r2SCAN gives La3Al2Sn4 intermetallic (space group C2/m) an average volume per atom of 28.4 Å3/atom. r2SCAN gives Cd3Cr9TeS15 (space group Pm) an average volume per atom of 19.6 Å3/atom. r2SCAN predicts that V2TaNbO8 (space group Cmm2) (no spin) has an average volume per atom of 10.7 Å3/atom. PBEsol predicts that ZnIn2SnO6 (space group R3) has an average volume per atom of 12.1 Å3/atom. r2SCAN predicts that niobium cobalt aluminum germanide (Nb3CoAl3Ge2) (space group P-62m) has an average volume per atom of 15.1 Å3/atom. MACE-MPA-0 (machine-learned potential) predicts that magnesium lanthanum nickel phosphide (MgLaNi2P2) (space group P-3m1) (-0.5% (11-20) biaxial strain) has an average volume per atom of 16.4 Å3/atom. LDA gives CrRh4CoAl2 intermetallic (space group P4/mmm) an average volume per atom of 12.7 Å3/atom. r2SCAN gives titanium gallium antimonide (Ti5Ga2Sb) (space group I4/mcm) an average volume per atom of 17.2 Å3/atom. r2SCAN predicts that VRu4Ga3 intermetallic (space group I4/mmm) has an average volume per atom of 13.4 Å3/atom. HSE06 predicts that Pb2ZrO4 (space group Ccce) has an average volume per atom of 17.7 Å3/atom. r²SCAN+rVV10 predicts that rubidium niobium sulfide (Rb3NbS4) (space group Pnma) has an average volume per atom of 31.5 Å3/atom. r2SCAN predicts that P1 Te1 Zr2 (space group R3m) has an average volume per atom of 21.6 Å3/atom. r2SCAN gives Lu4N2TeSSe (space group Cm) an average volume per atom of 21.8 Å3/atom. HSE06 predicts that magnesium gallium aluminum telluride (MgGaAlTe4) (space group I-4) has an average volume per atom of 32.7 Å3/atom. r2SCAN predicts that KZn4As2P (space group P4/mmm) has an average volume per atom of 21.0 Å3/atom. r2SCAN gives Ba2CaAu3Sn4 intermetallic (space group P-4m2) an average volume per atom of 28.2 Å3/atom. r2SCAN gives Ca2 N3 P1 (space group Cmce) an average volume per atom of 12.5 Å3/atom. r2SCAN gives magnesium gallium antimonide (Mg14GaSb) (space group P-6m2) an average volume per atom of 22.0 Å3/atom. r²SCAN+U predicts that manganese scandium titanium oxide (MnScTiO5) (space group Pnma) has an average volume per atom of 12.2 Å3/atom. r²SCAN-L gives Pt3Cd (space group Pm-3m) an average volume per atom of 16.5 Å3/atom. r2SCAN gives spinel sodium wolframate an average volume per atom of 13.4 Å3/atom. In experiments on Na2WO4 (Fd-3m), the volume is 13.59 Å³/atom (298 K, diffraction). HSE06 gives SrZrN2 (space group R-3m) an average volume per atom of 14.5 Å3/atom. PBEsol predicts that Zr2Cu2GaAl intermetallic (space group P-6m2) has an average volume per atom of 16.3 Å3/atom. r2SCAN gives NiAs-type magnesium selenide (space group P63/mmc) an average volume per atom of 20.6 Å3/atom. PBEsol predicts that disodium diselenide (NaSe) (space group Cmce) has an average volume per atom of 23.4 Å3/atom. r2SCAN predicts that MnTe (space group F-43m) has an average volume per atom of 31.4 Å3/atom. Experiment gives MnTe (P63/mmc) a volume of 24.89 Å³/atom (diffraction). r2SCAN gives ordered TiGe0.25Si1.75 (space group I212121) an average volume per atom of 14.2 Å3/atom. r2SCAN gives FeIr3Al2 intermetallic (space group P4/mmm) an average volume per atom of 13.5 Å3/atom. r²SCAN+rVV10 predicts that Ag3RuBr8 (space group C222) has an average volume per atom of 27.2 Å3/atom. PET-MAD-S 1.6 (machine-learned potential) gives Ca2Rh3Zn intermetallic (space group R-3m) an average volume per atom of 17.6 Å3/atom. r²SCAN+U gives Ni1 O6 Sb1 Zn2 (space group P21/m) an average volume per atom of 10.2 Å3/atom. PBEsol predicts that H4NF (space group P63mc) (at 6 GPa) has an average volume per atom of 8.1 Å3/atom. In experiments on H4NF (P63mc) at ambient pressure, the volume is 10.17 Å³/atom (diffraction).